With r2SCAN+rVV10, we obtain for TcCl3 in C2/m (at 600 K) a third-order force as a percentage of the second-order force for classical thermal displacements of 23, a % of heat-carrying phonon scattering from 4ph processes of 10 and a wave-like tunneling share of κ_L in percent of 4.

Calculations on Sc4Sb2PSe in P4/mmm, #123 with PET-OMat-S (machine-learned potential) yield a shear modulus (VRH average) of 42.60 GPa, a VRH-averaged elastic modulus E of 107.4 GPa, a C11 of 174.4 GPa, a C12 of 23.94 GPa, a C13 of 24.40 GPa and a C33 of 177.1 GPa.

With r2SCAN + SOC, we obtain for MnCoNiSi in F-43m an orbital moment of Mn for a-axis magnetisation of 0.007 Bohr magnetons, an orbital moment of Co for a-axis magnetisation of 0.035 Bohr magnetons and an orbital moment of Ni for a-axis magnetisation of 0.027 Bohr magnetons.

With PET-OMat-S (machine-learned potential), we obtain for Cr3Hf4C2N5 in R3m, #160 a shear modulus (VRH average) of 105.4 GPa, a VRH-averaged elastic modulus E of 271.4 GPa, a C11 of 432.1 GPa, a C12 of 134.1 GPa, a C13 of 130.0 GPa and a C33 of 292.5 GPa.

With DFT (r2SCAN), we obtain for Zr4AgIn3 intermetallic in I4/mmm, #139 a Zr 4d partial density of states at the Fermi level per eV per Zr atom of 1.30, an Ag 4d partial density of states at the Fermi level per eV per Ag atom of 0.11, an In 5s partial density of states at the Fermi level per eV per In atom of 0.022 and an In 5p partial density of states at the Fermi level per eV per In atom of 0.29.

With phonons at Γ and the response to a field (r2SCAN+rVV10), we obtain for MgZn2Se3 (magnesium zinc selenide) in Cc, #9 a static relative permittivity supplied to AMSET of 8.3 and an effective PO phonon energy ħω_PO of 34 meV.

With r2SCAN+rVV10 shifted to the HSE06 gap, we obtain for ordered InSb0.5P0.5 in I-42d, #122 a calculated absorption edge offset above E_g of 0.13 eV, a photon energy at which the direct absorption coefficient reaches 10 μm⁻¹ of 2.14 eV, a direct optical absorption coefficient α at λ = 589 nm of 9.2 per μm and an ideal solar cell efficiency for a 0.5 μm thick absorber with direct absorption only of 22.4 %.

With hybrid DFT (HSE06), we obtain for TmDyH2Cl4 in P-6m2, #187 (remark: 4f levels left out) a calculated VBM–CBM gap of 5.40 eV.

With DFT (r2SCAN), we obtain for Ba2Pt4Ga3Sb (barium platinum gallium antimonide) in P-4m2, #115 a density ρ of 10.6 g/cm3.

Calculations on Ti2Pt3Al intermetallic in Cmmm, #65 with DFT (r2SCAN) yield a modulus of elasticity in shear of 60.6 GPa, a modulus of elasticity of 165 GPa, a transverse contraction ratio of 0.36, a density ρ of 13 g/cm3, a bulk modulus B of 192 GPa and a universal anisotropy index A^U of 1.5.

With r2SCAN+rVV10 shifted to the HSE06 gap, we obtain for C24H28B2N16O2Sr in P-1 a photon energy at which the direct absorption coefficient reaches 1 μm⁻¹ of 5.54 eV, a calculated absorption edge offset above E_g of 0.04 eV, a photon energy at which the direct absorption coefficient reaches 10 μm⁻¹ of 5.68 eV, a direct optical absorption coefficient α at λ = 589 nm of 0.00 per μm and an ideal solar cell efficiency for a 0.5 μm thick absorber with direct absorption only of 0.0 %.

With HSE06+D3(BJ), we obtain for Va_{Te}^0 (site 1 of 2) in Hf3SSe3Te2 in P3m1, #156 (36-atom host supercell) a density of states within about 0.4 eV of the Fermi energy of 0.180 states/eV per atom.

With r2SCAN+rVV10, we obtain for SnSe(100) [Pnma] on Pr2O2S(0001) a work of separation W_sep of 0.48 J m⁻², a shortest distance across the interface of 2.33 Å and an interface dipole Δ of 0.59 eV.

Calculations on Mg2Na2AsP in P4mm, #99 (temp. 300 K) with DFT (r2SCAN) yield a median mean free path (MFP) of heat-conducting phonons of 12 nm, a median group velocity of heat-carrying phonons of 2.8 km s⁻¹ and a median phonon lifetime (heat-carrying modes) of 4.0 ps.

With DFT (LDA), we obtain for LiBaTlSb2 (lithium barium thallium antimonide) in I-4m2, #119 a volume of 28.8 A^3/atom.

Calculations on Pd9PtZn2 intermetallic in P4/mmm, #123 with DFT (r2SCAN) yield an imaginary dielectric function ε_2 (interband only) at 3 eV of 11 and an imaginary dielectric function ε_2 (interband only) at 5 eV of 5.3.

Calculations on amorphous Nb38Ti28W18Zr16 oxide with r2SCAN+rVV10 (remark: a learned potential made the glass) yield an average Born effective charge of Nb of 5.99 e, an average Born effective charge of O of -2.45 e, an average Born effective charge of Ti of 5.16 e, an average Born effective charge of W of 6.08 e and an average Born effective charge of Zr of 5.84 e.

Calculations on YGa3 intermetallic in P63/mmc, #194 with DFT (r2SCAN) yield a volume of 19.2 A^3/atom.

Calculations on SrAg2GaGe (strontium silver gallium germanide) in Imm2, #44 with DFT (r2SCAN) yield a ⟨V_Bader⟩(Sr) of 19.4 Å^3, a ⟨V_Bader⟩(Ag) of 23.0 Å^3, a ⟨V_Bader⟩(Ga) of 19.9 Å^3 and a ⟨V_Bader⟩(Ge) of 23.8 Å^3.

With r2SCAN + SOC, we obtain for holes in Ba2Lu2O5 in P4/mmm a Seebeck coefficient α for a doping density of 1e+18/cm³ at 600 K of 771 uV/K, a Seebeck coefficient α for a doping density of 1e+19/cm³ at 600 K of 573 uV/K, a Seebeck coefficient α for a doping density of 1e+20/cm³ at 600 K of 376 uV/K and a Seebeck coefficient α for a doping density of 1e+21/cm³ at 600 K of 190 uV/K.

With DFT (r2SCAN), we obtain for RhPdPt4 intermetallic in Fddd, #70 a Rh-site μ_spin magnitude (incl. SOC) of 0.74 Bohr magnetons, a Pd-site μ_spin magnitude (incl. SOC) of 0.22 Bohr magnetons, a Pt-site μ_spin magnitude (incl. SOC) of 0.24 Bohr magnetons and a total spin magnetization with SOC of 1.85 μB per formula unit.

With DFT (r2SCAN), we obtain for the (310) surface of NaAg4Ga2 in P42/mnm a surface energy per unit area of 0.75 J m⁻².

Calculations on Rb3LiCa2F9 (rubidium lithium calcium fluoride) in P-3m1, #164 with DFT (r2SCAN) yield a net magnetization of 0.07 μB/atom.

With r2SCAN+rVV10, we obtain for Ag3PS4(100) on KYS2(0001) a work of separation W_sep of 0.722 J m⁻², a shortest distance across the interface of 2.53 Å and an interface dipole Δ of 3.14 eV.

With DFT (r2SCAN), we obtain for Ag2BiO3 (silver bismuth oxide) in Pnn2, #34 a second-order elastic constant C44 of 18.3 GPa, a second-order elastic constant C55 of 2.2 GPa and a second-order elastic constant C66 of 19.5 GPa.

Calculations on Ga2RaPo4 in I422, #97 with r2SCAN+rVV10 yield a ⟨V_Bader⟩(Ra) of 34.1 Å^3, a ⟨V_Bader⟩(Ga) of 19.2 Å^3 and a ⟨V_Bader⟩(Po) of 48.3 Å^3.

With hybrid DFT (HSE06), we obtain for a (110) film of RuIr8 (about 12 Å thick ({100} on the underlying cubic axes), with Co for the outermost Ir) a density of states within about 0.2 eV of the Fermi energy of 0.511 states/eV per atom, a spin polarization near E_F of -10.18 % and a maximum local spin moment of 2.280 Bohr magnetons.

Calculations on a Sb_{Si}-Se_{Si} pair in silicon with hybrid DFT (HSE06) yield an E_bind ((Sb_{Si}-Se_{Si})^+2 formed from Sb_{Si}^+1 + Se_{Si}^+1, isolated defects minus complex) of -0.25 eV, an E_bind ((Sb_{Si}-Se_{Si})^+1 formed from Sb_{Si}^+1 + Se_{Si}^0, isolated defects minus complex) of 0.63 eV and an E_bind ((Sb_{Si}-Se_{Si})^0 formed from Sb_{Si}^+1 + Se_{Si}^0 + e⁻, isolated defects minus complex) of 0.75 eV.

Calculations on ordered CdTe0.5Se0.5 in I-42d, #122 with r2SCAN+rVV10 yield a square root of the per-axis mean-square displacement (MSD) of Cd at 0 K of 0.049 Å, a square root of the per-axis mean-square displacement (MSD) of Te at 0 K of 0.043 Å and a square root of the per-axis mean-square displacement (MSD) of Se at 0 K of 0.046 Å.

Calculations on Si_{N} in Sr2OCN2 in R-3m, #166 with r2SCAN with HSE06 band edges yield a charge-state transition level (0/-1) referenced to the VBM of 2.61 eV and a charge-state transition level (0/-1) under the CBM of 2.31 eV.

Calculations on NaZrS2 in R-3m with DFT (r2SCAN) yield a reflectance (λ = 450 nm) of 26 %, a reflectance (λ = 550 nm) of 13 %, a reflectance (λ = 633 nm) of 7 % and a reflectance (λ = 650 nm) of 7 %.

With PET-MAD-S 1.6+D3(BJ) (machine-learned potential), we obtain for CuAu-type copper indium sulfide (-0.5% isotropic strain within the (001) plane) a volume of 20.8 A^3/atom. Measurements on unstrained CuInS2 (I-42d) find a volume of 21.20 Å³/atom (diffraction).